* Heusler TaNi₂Al: DFT (r2SCAN) formation energy from the elements -0.47 eV atom⁻¹
* orthorhombic Tb₃Te₄ (No. 55): DFT (r2SCAN) formation energy from the elements -1.67 eV atom⁻¹
* Pb2CdPuO6 (C2/m): r2SCAN+U formation energy from the elements -1.86 eV atom⁻¹
* tetragonal MgNbPt₂ (No. 123): r2SCAN-L formation energy from the elements -0.75 eV atom⁻¹
* HfSeTe (P-3m1): rev-vdW-DF2 formation energy from the elements -1.08 eV atom⁻¹
* monoclinic In₂Ga₂SSe₃ (No. 6): PET-OMat-S+D3(BJ) (machine-learned potential) formation energy from the elements -0.54 eV atom⁻¹
* orthorhombic Sc₂Ge₃ (No. 71): DFT (r2SCAN) formation energy from the elements -0.66 eV atom⁻¹
* C12As4N12BrF31 (P1): HSE06+D3 formation energy from the elements -1.25 eV atom⁻¹
* rhombohedral KAg (No. 166): DFT (r2SCAN) formation energy from the elements 0.04 eV atom⁻¹
* monoclinic KTiSe₂ (No. 15): DFT (r2SCAN) formation energy from the elements -1.41 eV atom⁻¹
* Heusler Co₂MnGa: DFT (r2SCAN) formation energy from the elements -0.22 eV atom⁻¹ [experiment: formation enthalpy = -120 kJ/mol (powder, 298 K, high-temperature direct synthesis calorimetry)]
* orthorhombic Co₃Pt (No. 59): DFT (r2SCAN) formation energy from the elements -0.10 eV atom⁻¹
* hexagonal SrIr₃Ga₂ (No. 191): DFT (LDA) formation energy from the elements -0.47 eV atom⁻¹
* trigonal MgPdBi₂ (No. 156): r2SCAN+rVV10 formation energy from the elements -0.33 eV atom⁻¹
* PdAuSi (P-62m): r2SCAN+rVV10 formation energy from the elements -0.25 eV atom⁻¹
* Sc2SeTe (R3m): DFT (LDA) formation energy from the elements -1.41 eV atom⁻¹